Simulation summary

1. hexagonal Hf₃Rh₂Zn₃ [P-62m]: r2SCAN plasma frequency 3.64 eV, rms Fermi velocity 4.17 ×10⁵ m/s, resistivity times mean free path 16.7 ×10⁻¹⁶ Ω m², lowest plasma frequency 3.04 eV, highest plasma frequency 4.61 eV, resistivity times mean free path along best axis 11.5 ×10⁻¹⁶ Ω m²
2. hexagonal Ac₄Pt₃Te [P6₃/mmc]: r²SCAN+rVV10 volume 32 Å³ per atom
3. orthorhombic CoNiAgCu [Pmm2]: PBEsol lattice constant a 2.571 Å, lattice constant b 4.287 Å, lattice constant c 4.459 Å, density 9.763 g/cm³, mean distance to the nearest neighbour 2.513 Å, shortest distance from Cu to its first shell of neighbours 2.566 Å
4. orthorhombic Au₂SnBi [Pmmn], Mössbauer hyperfine parameters of 119Sn: r²SCAN+rVV10 isomer shift against CaSnO3 or SnO2 (Sn) 2.28 mm/s, quadrupole splitting (Sn) -0.23 mm/s, field gradient Vzz (Sn) 2.81 ×10²¹ V/m², field gradient's asymmetry (Sn) 0.22
5. GaAs/Al₀.₀₆₂₅Ga₀.₉₃₇₅As₀.₅₆₂₅Sb₀.₄₃₇₅ heterojunction on GaAs(001): HSE06 + spin-orbit coupling electron barrier from the first layer into the second 0.184 eV, hole barrier from the first layer into the second -0.561 eV, theoretical first layer's gap 1.30 eV, theoretical second layer's gap 0.927 eV
6. C22H12O4 [P-1]: HSE06+D3(BJ) mean electron mass 2.52 electron masses
7. monoclinic Li₂CaCeS₄ [P2/m]: r2SCAN electron mass (along b) 9.6 m_e
8. tetragonal YTi₂Ir₃ [P4/mmm]: r2SCAN mean Bader basin volume (Y) 14.3 Å³, mean Bader basin volume (Ti) 8.6 Å³, mean Bader basin volume (Ir) 22.5 Å³
9. tetragonal Zr₄CoPd [P4/mcc]: r2SCAN states at the Fermi level 1.07 per eV per atom
10. monoclinic silver metaphosphate [P2₁/c]: r2SCAN hole mass (at 11° from a) 1.6 m_e, hole mass (at 11° from the normal to the ab plane) 11 m_e, hole mass (along b) 39 m_e
11. tetragonal Hg₂GeSe₄ [I-42m]: SCAN0 theoretical smallest direct gap 2.066 eV, median energy of the optical transitions 5.481 eV [expt.: Hg2GeSe4 (I-4): band gap 1.17 eV (powder, UV-vis diffuse reflectance)]
12. orthorhombic CaMgPb(101) slab [Pnma], Pb-terminated, with Ca beneath: r2SCAN outer atoms move out from slab middle (Pb) 0.05 Å
13. tetragonal ordered MgS₀.₂Te₀.₈ [I-4m2]: PET-MAD-S 1.6+D3(BJ) (machine-learned potential) lowest optical phonon at the zone centre (negative if imaginary) 39.45 cm⁻¹
14. rhombohedral CaPdZnGa [R3m]: HSE06 theoretical band gap 0.0 eV
15. rutile platinum(IV) oxide: r2SCAN permittivity at 633 nm (ε1) 10, permittivity at 633 nm (ε2) 1.1
16. tetragonal Co₅NiCu [I4mm]: SevenNet-0 (machine-learned potential) energy of formation 0.0 eV per atom
17. tetragonal MoO₂(101)/rhombohedral GeTe(11-20): r²SCAN+rVV10 shortest distance across 1.93 Å
18. tetragonal CaY₃Ru₂ [P4/mmm]: r2SCAN energy of formation -0.3 eV per atom
19. Li4Sr2YAlSiN6 [Cm]: r²SCAN+U, at the ground state's structure estimated depth of Ce³⁺'s 5d level below the conduction band 0.28 eV
20. alpha-titanium: r²SCAN, with independent particles film's extinction coefficient k at 365 nm 3.06, film's refractive index n at 365 nm 2.56
21. monoclinic Pd₂Cu₂AgAu₂ [C2/m]: r2SCAN electrons per atom (filled shells, Au 5d) 9.7, band centre from the Fermi level (filled shells, Au 5d) -4.51 eV
22. orthorhombic BaLuCuS₃ [Cmcm]: r2SCAN electron mass (along a) 0.34 m_e, electron mass (along b) 0.81 m_e, electron mass (along c) 0.92 m_e
23. ZnGa4P4S [R3m]: HSE06 volume 20 Å³ per atom
24. rhombohedral IrRh₂CoAl₄(11-20) slab [R-3m], 4.2 Å film: HSE06 density of states within about 0.2 eV of the Fermi level 0.376 states/eV per atom, spin polarisation near the Fermi level 12.53 %, largest spin moment on one atom 1.882 μB